DFT results

formula  symmetry  case  theory  V/N [Å^3/atom]  experimental value
triclinic As3 Ba2 I3 Ra4  P-1  -  PET-MAD-S 1.6 (machine-learned potential)  45.3  -
monoclinic Ga4 O9 V2  C2/m  -  r²SCAN+U  10.8  -
ZnCoFe2V2O10  Pmn21  -  r2SCAN  12.6  -
orthorhombic Lu2 Mo1 O5  Cmcm  -  r2SCAN  12.6  -
Cs5Nb2S4Cl9  Immm  -  r²SCAN+rVV10  30.1  -
tetragonal Al1 Fe2 Ga1 Ni12  I4/mmm  -  MACE-MPA-0 (machine-learned potential)  11.3  -
orthorhombic Cu2 S2 Se2 Ti1 Zn1  Fmm2  -  r²SCAN+SOC  20.3  -
double perovskite NaLa2TaO6  -  -  r2SCAN  13.9  -
orthorhombic Ca1 Y1 Zn4  Immm  -  r2SCAN  20.6  -
tetragonal Br2 Cl4 Cs1 Nb1 Rb1  I-4m2  uniaxial strain ∥ [001]: +1.5%  r2SCAN  31.5  -
Mn4Fe3Ni  Fmm2  -  MEAM (force field)  12.0  -
rhombohedral As4 Ga3 In4 Sb3  R3m  at p = 6 GPa  PBEsol  25.9  -
monoclinic Cs3CmF6  P21/c  -  r2SCAN  24.9  -
orthorhombic Cr1 Ta1 Zr1  Imma  -  r2SCAN  18.4  -
orthorhombic S3 Tc1 U1  Pnma  -  r2SCAN  18.4  -
orthorhombic nickel monophosphide (NiP)  Cmcm  -  r2SCAN  13.2  NiP (Pbca): volume 12.72 Å³/atom (diffraction)
tetragonal Al2 Tl1 Zr1  P4/mmm  -  MACE-MPA-0 (machine-learned potential)  19.1  -
monoclinic As2 Ga2 In2 P1 Sb1  P2  -  r2SCAN  26.4  -
Ba3NiO4  R-3  -  HSE06  18.4  -
tetragonal Ca1 Co2 P2  I4/mmm  -  PBEsol  13.6  -
orthorhombic Ga2 La1 Mg3  Cmmm  -  r2SCAN  23.1  -
orthorhombic Ba1 In2 Pt1  Cmcm  -  r2SCAN  27.1  -
orthorhombic La1 Pd2 Y3  Pmc21  -  r2SCAN  26.5  -
tetragonal Fe1 Hf1 Mn1 Nb1  P4mm  -  r2SCAN  14.9  -
tetragonal Ag1 B1 S2  I-42d  -  r2SCAN  16.1  -
Cs2K2Cu3Ag  Pmm2  -  PET-OMAD-S (machine-learned potential)  35.1  -
pyrite-type ruthenium diselenide  -  -  MS2  17.5  volume 17.41 Å³/atom (diffraction)
tetragonal Ag2 La4 O1  I4/mmm  -  optB86b-vdW+U  26.9  -
Ru2Sn3  P-4c2  -  r2SCAN  19.1  volume 18.88 Å³/atom (diffraction)
cubic Cd1 F6 Rb2 Zn1  Fm-3m  -  r2SCAN  15.5  -
tetragonal Cd1 Hf1 N2  I-42d  -  r²SCAN+rVV10  15.4  -
trigonal Hf3 S7 Se1 Zr1  P3m1  -  r²SCAN+D3(BJ)  22.7  -